Computed values

Experiment gives AuNaF6 (R-3) a = 5.237, c = 15.042 Å (powder XRD).
Q: What does r²SCAN give for AuNaF6 (R-3)?
A: The density is 5.328 g/cm³, the mean distance to the nearest neighbour is 2.005 Å, the lattice constant a is 7.297 Å, the lattice constant c is 6.771 Å and the mean distance from the Na site to its 12 nearest neighbours is 2.727 Å.

Task: estimate the MACE-MPA-0 (machine-learned potential) result for Zr2MnCu (Immm) (-3% biaxial strain in the (001) plane).
Answer: energy relative to the unstrained cell 16.41 meV/atom and mean in-plane stress, positive in tension -5.119 GPa

Task: estimate the LDA result for AlLa (Cmcm).
Answer: formation energy -0.40 eV per atom

Q: What does r²SCAN give for Ba2RhAu3In4 (P-4m2)?
A: The states at Fermi level with spin-orbit coupling is 0.54 per eV per atom.

Q: What does vdW-DF2 give for HgAu2SiSe4 (I-42m) (remark: without LO-TO splitting)?
A: The highest zone-center phonon frequency is 318 cm⁻¹.

Q: What does r2SCAN+U and HSE06 give for Sr2CrWO6 (P21/c)?
A: The electronic permittivity is 6.01, the ionic permittivity is 15.2, the refractive index is 2.45, the birefringence is 0.209, the reflectance below the gap is 0.177 and the electronic polarisability is 18.1 Å³ per formula unit.

Task: estimate the r2SCAN with HSE06 band edges result for Vac(Se) in chalcopyrite AlCuSe2 (I-42d).
Answer: zero phonon line (hole capture at charge -1) 1.59 eV, relaxation energy (hole capture at charge -1) 0.22 eV, mean phonon energy (hole capture at charge -1) 25 meV, lower bound on the Huang Rhys factor (hole capture at charge -1) 8.7, classical barrier to nonradiative capture (hole capture at charge -1) 2.11 eV and emission peak if radiative (hole capture at charge -1) 1.37 eV

Q: What does r²SCAN give for Au3K2CsSb2 (R-3m)?
A: The onset of strong absorption (10 per μm) is 1.862 eV, the reflectance at 589 nm is 41.10 %, the refractive index at 589 nm is 4.185, the extinction coefficient at 589 nm is 1.240, the refractive index at 193 nm is 1.290 and the extinction coefficient at 193 nm is 1.298.